DFT results

Compound; Space group; Case; Functional; Remark; Result; measured
monoclinic bismuth niobate; #15; -; GW (G0W0@r2SCAN); -; computed band gap 3.91 eV; BiNbO4 (Pnna): optical gap = 3.08 eV (at an unstated temperature, by diffuse reflectance, on a polycrystal)
orthorhombic CuMnP; #62; -; r2SCAN meta-GGA; -; "quadrupole coupling size (Cu) 4.01 MHz; highest NQR line (Cu) 2.01 MHz; field gradient Vzz (P) 1.80 ×10²¹ V/m²; field gradient's asymmetry (P) 0.51"; -
monoclinic Br2CdFTl; #11; +1% (001) biaxial strain; rVV10; -; lowest optical phonon at the zone centre (negative if imaginary) 34.49 cm⁻¹; -
rhombohedral AgBrSSr; #166; -; r2SCAN+rVV10; -; computed band gap 2.06 eV; -
sodalite-type Al6O12Sr4Te; -; -; r2SCAN meta-GGA; -; volume 18.0 Å³/atom; -
trigonal MgPtTi; #164; -; r2SCAN meta-GGA; -; "mean Bader basin volume (Mg) 5.8 Å³; mean Bader basin volume (Ti) 10.9 Å³; mean Bader basin volume (Pt) 33.3 Å³"; -
Heusler Co2FeGa; -; +1.6% (001) biaxial strain; optB86b-vdW; -; "density of states within about 0.2 eV of the Fermi level 0.300 states/eV per atom; mean Fermi velocity 5.650 10⁵ m/s; spin polarisation near the Fermi level 46.86 %; largest spin moment on one atom 2.736 μB; energy relative to the unstrained cell 4.023 meV/atom; mean in-plane stress, positive in tension 3.563 GPa"; -
WZn12; Im-3; -; r2SCAN meta-GGA; -; density of states within about 0.4 eV of the Fermi level 0.269 states/eV per atom; -
Ca(AsF6)2; I-42d; -; r2SCAN meta-GGA; -; "electron Frohlich coupling 5.69; mean longitudinal polar phonon 43 meV"; -
NbMo2S4Se2; P3m1; -; BEEF-vdW; -; density of states within about 0.2 eV of the Fermi level 0.335 states/eV per atom; -
orthorhombic Ba2NiSn3; #69; -; r2SCAN meta-GGA; -; "electrons per atom (filled shells, Sn 5p) 3.3; band centre from the Fermi level (filled shells, Sn 5p) -2.03 eV"; -
monoclinic monocalcium aluminate; #11; fluorine at the oxygen position (F_O), Wyck. 2e, frac. coords 0.04 0.25 0.7, defect's lowest-energy growth limit; r2SCAN with HSE06 band edges; -; formation energy with Fermi level in mid gap 0.18 eV; -
CaMn2(P2O7)2; P1; -; r2SCAN+U; -; "elastic constant (C11) 74.2 GPa; elastic constant (C12) 27.2 GPa; elastic constant (C13) 29.5 GPa; elastic constant (C22) 159 GPa; elastic constant (C23) 26.1 GPa; elastic constant (C33) 73.3 GPa"; -
rhombohedral Ag3Cd3Y2; #160; -; r2SCAN meta-GGA; -; "absorption of a small sphere in water (400 to 700 nm) 24 μm²/μm³; absorption of a small sphere in water (700 to 1350 nm) 6.1 μm²/μm³"; -
triclinic B10O21Pb6; #2; fluorine at the oxygen position (F_O), Wyck. 2i, x/a = 0.45, y/b = 0.78, z/c = 0.47; r2SCAN with HSE06 band edges; -; "zero phonon line (hole capture at charge 0) 3.12 eV; relaxation energy (hole capture at charge 0) 1.24 eV; mean phonon energy (hole capture at charge 0) 45 meV; classical barrier to nonradiative capture (hole capture at charge 0) 0.72 eV; emission peak if radiative (hole capture at charge 0) 1.89 eV; emission width at 300 K (hole capture at charge 0) 0.66 eV"; -
Re(0001)/HfSiO4(100) stack; -; -; r2SCAN+rVV10; this method failed a lab check: a work of adhesion's change between two substrates; "work of separation 1.12 J/m²; work of adhesion (at most twice the metal's surface energy) 1.12 J/m²; contact angle 131 degrees"; -
orthorhombic ordered TiI2.5Br0.5; #38; -; r2SCAN+U+rVV10; -; Curie Weiss temperature -234 K; -
orthorhombic ordered Ba0.5Ca0.5SnO3; #26; -; r2SCAN meta-GGA; -; "computed least direct gap 2.48 eV; computed band gap with spin-orbit coupling 2.43 eV"; -
rhombohedral lithium iron(III) phosphate; #148; for T = 300 K; r2SCAN+U; -; "cubic forces at classical thermal displacements percent of harmonic 14; four phonon percent of heat carrying phonons scattering 14; tunnelling percent of conductivity 24"; -
tetragonal GdO8P2Yb; #119; -; r2SCAN meta-GGA; -; "hole mass (in the ab plane) 4.4 m_e; hole mass (along c) 10 m_e"; -
rhombohedral BaSiZn2; #160; -; HSE06 hybrid DFT; -; "density of states within about 0.2 eV of the Fermi level 0.325 states/eV per atom; mean Fermi velocity 4.459 10⁵ m/s"; -
orthorhombic Al2GaP3; #44; +2% strain applied along the [100] axis; GFN1-xTB (tight binding); -; "energy relative to the unstrained cell 2.601 meV/atom; uniaxial stress, positive in tension 1.915 GPa"; -
orthorhombic AuBaSe2TeY; #63; holes; HSE06 with spin–orbit coupling; -; "highest power factor over relaxation time (300 K) 6.0 ×10¹⁰ W/(m K² s); highest power factor over relaxation time (600 K) 13 ×10¹⁰ W/(m K² s); highest power factor over relaxation time (900 K) 20 ×10¹⁰ W/(m K² s)"; -
tetragonal C4MoV4; #87; -; PET-OMAD-S (machine-learned potential); -; formation energy -0.55 eV/atom; -